DFT results

The (110) surface of PtMn (P4/mmm) (10.1 Å film) was studied in r2SCAN (remark: not the ground state), where its work function Φ equals 4.54 eV.
Within r2SCAN, orthorhombic EuHF (#62) is found to have a ρ$_{calc}$ of 6.44 g/cm^3, a formation energy with respect to competing phases of 22 meV atom⁻¹ and an atomisation energy per atom of 4.16 eV per atom.
beta-silicon carbide was studied in PBE, where its arithmetic mean of the Voigt and Reuss shear moduli equals 187.0 GPa, its Young's modulus (Voigt–Reuss–Hill average) equals 433.7 GPa, its C$_{11}$ equals 383.5 GPa, its C$_{12}$ equals 126.9 GPa and its C$_{44}$ equals 240.7 GPa. As measured, it has a shear modulus of 168.3 GPa (β, cubic), a Young's modulus of 414 GPa (polycrystal, chemically vapor-deposited), a C11 of 390 GPa (cubic), a C12 of 142 GPa (β, single crystal, 298 K) and a C44 of 256 GPa (cubic).
Within PBEsol, MoSb (P-6m2) is found to have a ρ$_{calc}$ of 9.387 g/cm^3, a ⟨d$_{NN}$⟩ of 2.710 angstrom, a lattice parameter along the a axis of 3.525 angstrom, a unit-cell parameter c of 3.579 angstrom and a mean distance between the antimony site and the 6 closest atoms of 2.710 angstrom.
Within r²SCAN+rVV10, orthorhombic potassium dichloroargentate (KAgCl$_{2}$) (#31) is found to have a ρ$_{calc}$ of 3.62 g/cm^3 and an atomisation energy per atom of 3.13 eV per atom.
tetragonal silver indium selenide was studied in r²SCAN+rVV10, where its net magnetic moment μ equals 0.00 μB per atom.
CdO (P42/mnm) was studied in DD-r²SCANH with spin-orbit coupling, where its difference between the lowest direct and fundamental band gaps (E$_{dir}$ − E$_{g}$) in DD-r2SCANH equals 0.00 eV.
Within LDA, sphalerite zinc selenide (remark: without LO-TO splitting) is found to have a maximum zone-center phonon frequency (no LO-TO splitting) of 218 cm⁻¹. As measured, it has a highest zone-centre phonon of 205 cm⁻¹ (zinc blende, powder, 300 K, Raman scattering).
cubic Tl$_{3}$NbS$_{4}$ (#217) was studied in HSE06, where its calculated E$_{g}$ (direct) equals 3.13 eV. As measured, it has a band gap of 2.58 eV.
cubic LuIn$_{3}$ (#221) was studied in PET-OMat-S (machine-learned potential) (remark: without LO-TO splitting), where its maximum zone-center phonon frequency (no LO-TO splitting) equals 131 cm⁻¹.
Within PET-OMAD-S+D3(BJ) (machine-learned potential), a two-dimensional structure of tetragonal calcium hydride bromide (CaHBr) (#129) (3-layer slab) is found to have a cleavage energy of 0.53 J/m².
Within PBEsol+D3(BJ), germanium disulfide-II is found to have a calculated energy gap of 2.38 eV. Measurements on GeS2 (amorphous) find an optical gap of 3.07 eV (298 K, Tauc gap).
tetragonal BeCN$_{2}$ (#119) was studied in r2SCAN, where its ρ$_{calc}$ equals 2.15 g/cm^3, its formation energy with respect to competing phases equals 57 meV atom⁻¹ and its atomisation energy per atom equals 5.79 eV per atom.
monoclinic yttrium niobate was studied in PBE, where its ρ$_{calc}$ equals 5.40 g/cm^3, its formation energy with respect to competing phases equals -89 meV atom⁻¹ and its atomisation energy per atom equals 7.12 eV per atom. In the lab, YNbO4 (C2/c) shows a density of 5.57 g/cm³ (β-fergusonite, calculated from cell).
rock-salt PbTe (Fm-3m) was studied in PBEsol, where its average volume per atom equals 33.3 Å³/atom. As measured, it has a volume of 33.90 Å³/atom (diffraction).
Within PBEsol, trigonal HfNb$_{2}$N$_{3}$ (#164) (remark: doubtful: it includes the strain energy of another functional's geometry) is found to have a heat of formation of -1.64 eV per atom.
Within r²SCAN+U, BaFe4O7 (P63/m) is found to have a net magnetic moment μ of 0.00 μB per atom.
Within r2SCAN, cubic Ca$_{3}$Sn (#221) is found to have an average volume per atom of 31.2 Å³/atom.
orthorhombic MnN$_{2}$ (#21) was studied in r2SCAN, where its net magnetic moment μ equals 0.00 μB per atom.
Within r²SCAN+rVV10, orthorhombic uranyl tellurite (UTeO$_{5}$) (#40) is found to have a net magnetic moment μ of 0.00 μB per atom.
Within r²SCAN+rVV10, LiAgO (I4/mmm) is found to have a ρ$_{calc}$ of 5.58 g/cm^3, a formation energy with respect to competing phases of 9 meV atom⁻¹ and an atomisation energy per atom of 3.67 eV per atom.
Ga2InN3 (I-4m2) was studied in r2SCAN, where its average volume per atom equals 12.7 Å³/atom.
A two-dimensional structure of rhombohedral carbon (C) (#166) (3-layer slab) was studied in rev-vdW-DF2, where its cleavage energy equals 0.37 J/m².
NiPtCu2 (I4/mmm) was studied in r2SCAN, where its C$_{33}$ equals 249.0 GPa, its C$_{44}$ equals 87.40 GPa, its orientationally averaged unscreened plasma frequency equals 6.008 eV, its Drude ħω_p (ab-plane component) equals 6.278 eV, its Drude ħω_p (c-axis component) equals 5.427 eV and its ρ$_{0λ}$ averaged over transport directions equals 7.425 10⁻¹⁶ Ω m².